Simulation summary

Q: What does DFT (r2SCAN) give for CeIr2Zn2 (space group I4/mmm) (remark: the magnetic order is undecided)?
A: The largest atom-resolved magnetic moment is 0.89 μB, the saturation magnetisation μ_0M_s is 0.12 T, the absolute DOS spin polarization at E$_{F}$ is 28 % and the energy advantage of parallel spin alignment over the best alternative arrangement is 2 meV per magnetic atom.

Task: estimate the MACE-MPA-0 (machine-learned potential) result for MoNb (space group Pm$\bar{3}$m) (1/1 superlattice).
Answer: volume 17 Å^3/atom

Task: estimate the DFT-PBEsol result for InHgMg (space group P4mm).
Answer: volume 22 Å^3/atom

Q: What does MACE-MPA-0 (machine-learned potential) give for Sn$_{4}$Cu$_{2}$AuCo (space group P2/m)?
A: The arithmetic mean of the Voigt and Reuss shear moduli is 29.86 GPa, the Young's modulus E in the Hill approximation is 79.47 GPa, the isotropic Poisson ratio (VRH) is 0.331, the v$_{L}$ (polycrystal) is 3.629 km/s, the polycrystalline transverse sound velocity is 1.824 km/s and the Debye temperature Θ$_{D}$ from the average sound velocity is 225.0 K.

Task: estimate the DFT-PBE result for Ti$_{2}$Zr$_{4}$WHfN$_{8}$ (space group I4/mmm).
Answer: volume 11 Å^3/atom

Q: What does PET-OMat-S+D3(BJ) (machine-learned potential) give for a sheet of BiSbSeTe2 (space group R3m) (3 layers)?
A: The energy of cleavage is 0.4 J/m2.

Q: What does r²SCAN+rVV10 give for Na2AgBi (space group Cmme)?
A: The volume is 28 Å^3/atom.

Q: What does DFT (r2SCAN) give for cubic Laves phase Pd$_{2}$Ca (4 GPa)?
A: The electronic density of states near the Fermi level (within about 0.2 eV) is 0.493 states/eV per atom and the melting point is 1701 K.
In the lab, Pd2Ca (Fd-3m) at ambient pressure shows a melting point of 1573 K.

Task: estimate the DFT (r2SCAN) result for β-silver(I) telluride (space group P2$_{1}$/c).
Answer: density 8.24 g cm⁻³, energy above the convex hull of competing phases 9 meV atom⁻¹, cohesive energy (E$_{coh}$) 2.76 eV/atom and density of states at the Fermi energy 0.01 per eV per atom
When it is measured, the density is 8.318 g/cm³ (artificial material, specific gravity) and the cohesive energy is 2.82 eV per atom (heats of formation).

Q: What does DFT (r2SCAN) give for GaLiSi$_{2}$N$_{4}$ (space group Pc)?
A: The electron density-of-states effective mass is 0.38 m0, the lightest principal electron mass is 0.31 m0, the m*$_{e}$ along the heaviest axis is 0.45 m0, the energy separation to the next conduction band at the CBM is 1.44 eV, the m*$_{DOS}$,h is 4.08 m0 and the smallest principal effective mass of holes is 1.08 m0.

Q: What does DFT-PBEsol give for TiSnPb$_{2}$O$_{6}$ (space group P4/mmm) (3 GPa)?
A: The cell length a is 5.615 angstrom, the c lattice constant is 3.993 angstrom, the density is 8.931 g cm⁻³, the average distance from each atom to its closest neighbor is 2.127 angstrom, the d$_{min}$(Sn–first shell) is 1.996 angstrom and the longest Sn–neighbour distance in the first coordination sphere is 2.036 angstrom.

Task: estimate the hybrid DFT (HSE06) result for yttrium fluoroselenide (YSeF) (space group Cmcm).
Answer: theoretical E$_{g}$ 2.3 eV

Q: What does r²SCAN, of the electrons alone give for NaAlSe2 (space group I4/mcm)?
A: The birefringence δ is 0.191 and the refractive index n is 2.254.

Task: estimate the spin-polarised G0W0 from r²SCAN (with PBEsol+U's spin-orbit coupling added) result for MnAgO$_{2}$ (space group C2/m) (start: r²SCAN).
Answer: r2SCAN+G0W0 band gap with SOC 1.72 eV, conduction band edge spin splitting (r2SCAN+G0W0 with SOC) 0.00 eV and onset of unoccupied d states measured from the conduction band bottom (G0W0+SOC, r2SCAN starting point) 0.00 eV

Q: What does r²SCAN+rVV10 give for BaSiP$_{2}$ (space group I$\bar{4}$2d)?
A: The theoretical minimum direct band gap is 1.00 eV.

Task: estimate the DFT (r2SCAN) result for Al$_{5}$CuRuW (space group P4/mmm) (remark: without LO-TO splitting).
Answer: highest optical phonon frequency at Γ 395 1/cm

Task: estimate the r²SCAN+rVV10 result for ZnHg$_{3}$Te$_{4}$ (space group I$\bar{4}$2m).
Answer: E$_{form}$ -0.1 eV/atom

Task: estimate the DFT (r2SCAN) result for BaThTa2O8 (space group I-4).
Answer: density 8.07 g cm⁻³, energy above the convex hull of competing phases 110 meV atom⁻¹ and cohesive energy (E$_{coh}$) 7.29 eV/atom

Q: What does DFT-PBE give for Rh$_{5}$Gd (space group P6/mmm)?
A: The density is 10.86 g cm⁻³, the energy above the convex hull of competing phases is 68 meV atom⁻¹, the cohesive energy (E$_{coh}$) is 5.68 eV/atom and the density of states at the Fermi energy is 1.35 per eV per atom.

Task: estimate the r²SCAN+U result for VFeK$_{2}$Br$_{6}$ (space group P2$_{1}$/c).
Answer: magnetic moment 0.7 μ_B/atom

Q: What does DFT (r2SCAN) give for SnNi$_{2}$Tb$_{2}$ (space group Immm)?
A: The volume is 20 Å^3/atom.

Task: estimate the MACE-MPA-0 (machine-learned potential) result for Ru$_{3}$Sb (space group Pmmn).
Answer: B$_{0}$ 234 GPa

Q: What does DFT (LDA) give for TiMoN$_{2}$ (space group P$\bar{6}$m2)?
A: The theoretical E$_{g}$ is 0.0 eV.

Task: estimate the HSE06@PBE result for B1 potassium bromide (3 GPa).
Answer: theoretical E$_{g}$^dir 6.010 eV
Experiment gives KBr (Fm-3m) at ambient pressure a band gap of 7.6 eV.